## As2Te3 (001)/Sb2Te2Se (0001) junction
r2SCAN+rVV10 results
work of separation W_sep: 0.299 J m-2
d_min (film–substrate): 3.36 angstrom
interface dipole: 0.178 eV

## NbIn20Bi11Se48 [P1, #1]
r2SCAN+rVV10 results
average volume per atom: 28.2 A^3/atom

## Al2RhRu2Mo [P4mm, #99]
PET-OMat-S (machine-learned potential) results
remark: without LO-TO splitting
highest-frequency Γ mode without LO–TO splitting: 337 1/cm

## Al3Ga2P5 [C2, #5], in the Ga2Al3As5 lattice
DFT (r2SCAN) results
calculated lowest direct band-gap energy E_dir: 2.275 eV

## SrCa2F6 [P-31m], +1.6% biaxial strain in the (0001) plane
DFT (r2SCAN) results
lowest Γ-point phonon frequency excluding acoustic modes (imaginary reported as negative): 51.85 1/cm

## Li3IrO4 [P-1], neutral O vacancy (next to 2 Ir and 4 Li), 32-atom cell
GAM results
cell spin magnetic moment: 0.000 μB
maximum local spin moment: 1.174 μB

## (1 0 0)-oriented MgBaH4 surface [Cmcm, #63], MgBaH4-terminated, with MgBaH4 beneath, from the bulk band edges
hybrid DFT (HSE06) results
VBM depth below vacuum: 3.87 eV

## Zr6MoAu [I4/mmm]
DFT (r2SCAN) results
L* value: 82
redness (a*): 0.00
b*: 2
chroma in the CIE L*a*b* colour space: 2

## Zr6MnLi2Cl15 [I4/mmm, #139]
DFT (r2SCAN) results
average volume per atom: 23.4 A^3/atom

## calcium chlorite (Ca(ClO2)2) [Ccce, #68]
r2SCAN+rVV10 results
average volume per atom: 14.0 A^3/atom
measured: volume 14.84 Å³/atom (293 K, diffraction)

## Y6Ru5Ag [Immm]
DFT (r2SCAN) results
elastic modulus c11: 169 GPa
elastic modulus c12: 69.8 GPa
elastic modulus c13: 90.9 GPa
elastic modulus c22: 184 GPa
elastic modulus c23: 72.3 GPa
elastic modulus c33: 170 GPa

## RbO4Cl [P42/nmc, #137]
DFT-PBEsol results
average electron effective mass: 0.59 m_0

## CuMgLa6 [I4/mmm, #139]
DFT (r2SCAN) results
La-5d N(E_F) per eV per La atom: 1.01
La-4f N(E_F) per eV per La atom: 0.10
Cu-3d N(E_F) per eV per Cu atom: 0.18

## AlGaCa2O5 [Cmc21, #36]
DFT (r2SCAN) results
average partial charge on calcium by Bader partitioning: 1.57 e
average partial charge on gallium by Bader partitioning: 1.93 e
average partial charge on aluminum by Bader partitioning: 2.56 e
average partial charge on oxygen by Bader partitioning: -1.52 e

## (0 1 0)-oriented MnK2S2 surface [Ibam, #72], K-terminated, with S beneath, from the bulk band edges
r2SCAN+rVV10 results
VBM depth below vacuum: 3.31 eV

## Pd6Mg2B [Fm-3m, #225], +3% [110] uniaxial strain
rev-vdW-DF2 results
calculated band-gap energy: 0.00 eV

## NASICON NaSn2P3O12 [R-3c, #167], O self-interstitial (O_i)
r2SCAN with HSE06 band edges results
remark: further charges may be stable
no. of unpaired electrons for defect charge +1: 1
no. of unpaired electrons for defect charge 0: 0.00
no. of unpaired electrons for defect charge -2: 0.00

## (1 1 1)-oriented Ir2BaSi9 surface [C2/c, #15], BaSi-terminated, with 4 Si beneath
DFT (r2SCAN) results
surface energy σ: 1.19 J m-2

## PdSi2 [Fm-3m, #225]
DFT (r2SCAN) results
average DOS within approximately ±0.2 eV of the Fermi level: 0.286 states/eV per atom
average Fermi velocity: 8.037 10⁵ m/s

## Ag2BeSnTe4 [I-4]
G0W0 with spin-orbit coupling results
calculated band-gap energy: 1.02 eV

## Nb2YO6 [C2/m, #12]
DFT (r2SCAN) results
modulus of rigidity: 57.5 GPa
modulus of elasticity in tension: 151 GPa
Poisson's ratio σ: 0.31
density: 5.03 g/cm3
K: 132 GPa
universal elastic anisotropy (A_U): 0.92

## (10-11)-oriented Al3Rh4Hf surface [R-3m, #166], terminated by a half-occupied layer of Al, with Rh and Al beneath
DFT (r2SCAN) results
shift of the outer Al atoms toward the vacuum, relative to the slab midplane: -0.33 angstrom

## MgSc2SeS2Te [P1]
SevenNet-0 (machine-learned potential) results
lowest Γ-point phonon frequency excluding acoustic modes (imaginary reported as negative): 62.12 1/cm

## Bi2Ti3P6O24 [R3, #146]
DFT (r2SCAN) results
ratio of bulk modulus to shear modulus: 1.82
longitudinal speed of sound: 5.03 km/s
sound velocity v_T (shear mode): 2.83 km/s
average sound speed v_avg: 3.15 km/s
Debye temperature: 398 K
κ_min: 1.1 W/m·K